Simulation summary

BeO (space group Pbca) by r2SCAN meta-GGA → volume 7 Å³/atom [measured: BeO (P63mc): volume = 6.90 Å³/atom (diffraction)]
Ba2CdSi2 (space group Immm) by r2SCAN+rVV10 → volume 29 Å³/atom
Sc3VH8 (space group Pm-3m) by r2SCAN meta-GGA → volume 8 Å³/atom
β-mercury sulfide (space group F-43m) by DFT (PBE) → volume 27 Å³/atom [measured: volume = 25.05 Å³/atom (diffraction)]
trigonal CaAl2Si2 (space group P-3m1) by DFT (PBEsol) → volume 21 Å³/atom [measured: volume = 21.11 Å³/atom (diffraction)]
cubic sodium telluride (space group Fm-3m) by DFT-LDA → volume 30 Å³/atom [measured: volume = 32.60 Å³/atom (diffraction)]
Hf2Bi (space group I4/mmm) by DFT (PBE) → volume 24 Å³/atom
BaWO4 (space group I-42m) by DFT (PBE) → volume 19 Å³/atom
orthorhombic CaZnGe (space group Pnma) by HSE06 hybrid DFT → volume 21 Å³/atom
B1 strontium telluride by TPSS → volume 38 Å³/atom
tetragonal Ba2CdCl2F4 (space group I4/mmm) by r2SCAN+rVV10 → volume 19 Å³/atom
cubic Ta3In (space group Pm-3n) by DFT (PBE) → volume 19 Å³/atom
trigonal AgCuAl3 (space group P3m1) by DFT (PBEsol) → volume 16 Å³/atom
2H-germanium, [11-20] axis strained uniaxially by -0.5% by Tersoff (force field) → volume 23 Å³/atom [measured: unstrained Ge (Fd-3m): volume = 22.63 Å³/atom (298 K, diffraction)]
zinc-blende GaP (space group F-43m), at 1 GPa by PET-OMat-S (machine-learned potential) → volume 21 Å³/atom [measured: GaP (F-43m) at ambient pressure: volume = 20.24 Å³/atom (diffraction)]
orthorhombic Si7C3 (space group Imm2), at 8 GPa by DFT (PBEsol) → volume 13 Å³/atom
monoclinic BiCuO2 (space group P21/m) by r2SCAN+D4 → volume 16 Å³/atom
tetragonal AgCa2Ta3O10 (space group P4/mmm) by DFT (PBE) → volume 14 Å³/atom
tetragonal Co2ZrSi2 (space group I4/mmm) by PET-OMAD-S (machine-learned potential) → volume 13 Å³/atom
tetragonal InAlP2 (space group P-4m2), under biaxial strain of +2.4% in the (100) plane by PET-OMat-S (machine-learned potential) → volume 24 Å³/atom
SrFeO3 (space group R-3m) by r2SCAN+U → volume 12 Å³/atom
cubic Na3SbTe3 (space group P213) by r2SCAN+rVV10 → volume 31 Å³/atom
Na3Fe3TiO8 (space group P2/m) by r2SCAN+U → volume 11 Å³/atom
ErSc3O6 (space group R3) by r2SCAN meta-GGA → volume 12 Å³/atom